1. La2GaGe2 (space group C2/c, No. 15): DFT-r2SCAN volume per atom 24.5 Å3/atom
2. TlBF4 (space group I4_1/amd, No. 141): DFT-PBE ρ 4.86 g/cc, decomposition energy (negative if stable) 9 meV/atom, cohesive energy 4.79 eV atom⁻¹
3. SnCd2Se2Te (space group P3m1, No. 156), substitutional phosphorus on the selenium site (P_Se) (next to 3 Cd and 3 Sn), 1 in 8: DFT-PBE (remark: doubtful: it includes the strain energy of another functional's geometry) substitution energy E_sub 1.16 eV
4. LiPtSb (space group F-43m, No. 216): DFT-PBEsol volume per atom 19.0 Å3/atom
5. CaAuAs (space group P63/mmc): r2SCAN+rVV10 magnetization M 0.00 μ_B/atom
6. RbScBr3 (space group P6_3/mmc, No. 194): r2SCAN+rVV10 ρ 3.99 g/cc, decomposition energy (negative if stable) 3 meV/atom, cohesive energy 3.76 eV atom⁻¹, total DOS at the Fermi energy 0.39 per eV per atom
7. NaAg2 (space group Fd-3m): DFT (LDA) lowest zone-center optical phonon frequency (negative if imaginary) 64.67 cm-1
8. BaTa2O3(AsO4)2 (space group R32): DFT-r2SCAN volume per atom 14.6 Å3/atom
9. HfGeS (space group P4/nmm, No. 129), (001) face: r2SCAN+rVV10 surface energy per unit area 0.73 J m-2
10. Ta2GaC MAX phase (space group P6_3/mmc, No. 194): DFT-PBEsol phonon-limited resistivity along the most conductive direction at room temperature 13.81 μΩ-cm, resistivity anisotropy ρ_max/ρ_min 3.07, phonon-limited electrical resistivity at 77 K from the Ziman formula 2.63 μΩ-cm, temperature coefficient of resistivity (TCR) due to electron-phonon scattering at room temperature 0.39 % per K, electron mean free time in the Drude model at room temperature 11.3 fs, PBEsol plasma energy 4.93 eV
11. Ta4BeB (space group P4/nbm, No. 125): DFT-r2SCAN volume per atom 14.1 Å3/atom
12. BaMgS2 (space group P2_12_12_1, No. 19): DFT-r2SCAN magnetization M 0.00 μ_B/atom
13. CaRh2Si2 (space group I4/mmm): DFT-r2SCAN fraction of incident solar radiation absorbed by a flat surface 44 %, Q_LSP (−ε′/ε″) at 633 nm 0.06, optical reflectivity at a wavelength of 633 nm 52 %, daylight transmittance at a film thickness of 10 nm 32 %, polarization-dependent reflectance difference (633 nm) 5 points, ratio of the two largest principal plasma energies (smaller/larger) 0.77
14. K3PtC2 (space group P-31m): DFT-r2SCAN frequency of the highest optical mode at q = 0 neglecting LO–TO splitting 1805 cm-1, frequency of the lowest-lying optical mode 26 cm-1, rms vibrational wavenumber 485 cm-1
15. NiPd4GaSn2 (space group I4/mcm): DFT-r2SCAN volume per atom 15.8 Å3/atom
16. wurtzite GaN (space group P6_3mc, No. 186), at 12 GPa: GFN1-xTB (tight binding) volume per atom 11.7 Å3/atom; vs experiment: GaN (P63mc) at ambient pressure: volume = 11.52 Å³/atom (diffraction)
17. rhombohedral LaOF: DFT-r2SCAN calculated direct band gap 4.67 eV
18. rock-salt LiCl (space group Fm-3m): DFT-PBEsol shear modulus (VRH average) 23.88 GPa, Hill-averaged Young's modulus 58.49 GPa, elastic stiffness coefficient c11 64.10 GPa, elastic stiffness coefficient c12 21.04 GPa, elastic stiffness coefficient c44 25.59 GPa, Poisson's ratio from the Hill-averaged bulk and shear moduli 0.225; vs experiment: shear modulus = 19.23 GPa (NaCl structure, polycrystal, 298 K, Voigt-Reuss-Hill average of single-crystal constants, from single-crystal elastic constants), Young's modulus = 47.97 GPa (NaCl structure, polycrystal, 298 K, Voigt-Reuss-Hill average of single-crystal constants, from single-crystal elastic constants), C11 = 49.3 GPa (at room temperature, on a single crystal), C12 = 23.1 GPa (single crystal, 300 K), C44 = 24.6 GPa (NaCl structure, single crystal, 298 K, adiabatic, ultrasonic), Poisson's ratio = 0.248 (NaCl structure, polycrystal, 298 K, Voigt-Reuss-Hill average of single-crystal constants, from single-crystal elastic constants)
19. ZrMnGe (space group Pnma, No. 62): r2SCAN, from the Fermi surface average plasma frequency ωp 1.43 eV
20. CsSrCl3 (space group Pm-3m), on the lattice of CsCdCl3: mBJ (remark: doubtful) direction-averaged hole mass mh (harmonic mean) 2.117 m_e
21. NbBe12 (space group I4/mmm, No. 139): r2SCAN, from the Fermi surface average plasma frequency ωp 4.70 eV
22. TlGaSSe, As substituting for S in a sheet, 25% As: DFT-PBE (remark: doubtful) electron work function 5.80 eV
23. YB3O6 (space group P1): DFT-r2SCAN ρ 3.15 g/cc, cohesive energy 6.91 eV atom⁻¹
24. MoSTe (space group R3m): GW (G0W0@PBEsol) calculated direct band gap 1.597 eV
25. UAuSb2 (space group P4/nmm): DFT-r2SCAN ρ 11.39 g/cc, decomposition energy (negative if stable) -3 meV/atom, cohesive energy 3.99 eV atom⁻¹, total DOS at the Fermi energy 0.50 per eV per atom
26. ThOsBe (space group I4_1md, No. 109): r2SCAN+rVV10 magnetization M 0.00 μ_B/atom
27. ErAlWO6 (space group P312): DFT-PBEsol constant-volume pressure rise per kelvin at room temperature from DFT-PBEsol 2.35 MPa/K, range of the linear thermal expansion coefficient α over the three axes at room temperature calculated with PBEsol 1.3 ×10⁻⁶ K⁻¹
28. post-perovskite Al2O3: DFT-HSE06 volume per atom 8.1 Å3/atom; vs experiment: Al2O3 (R-3c): volume = 8.47 Å³/atom (diffraction)
29. hexagonal FeInO3 (space group P6_3/mmc, No. 194): r2SCAN+U ρ 6.14 g/cc
30. hcp Mg, +3% biaxial strain in the (0001) plane, other dimensions held: DFT-PBE resistivity–mean free path product in the basal plane 9.898 10⁻¹⁶ Ω m², ρλ product along [001] 9.375 10⁻¹⁶ Ω m², mean in-plane stress σ∥ (positive = tensile) 2.325 GPa
31. Sr2FeCuO6 (space group Fm-3m, No. 225), +2.4% uniaxial strain along [111], other dimensions held: DFT-PBEsol magnetization M 0.36 μ_B/atom
32. TaHfC2 (space group P4/mmm, No. 123): DFT-PBEsol bulk modulus K 301 GPa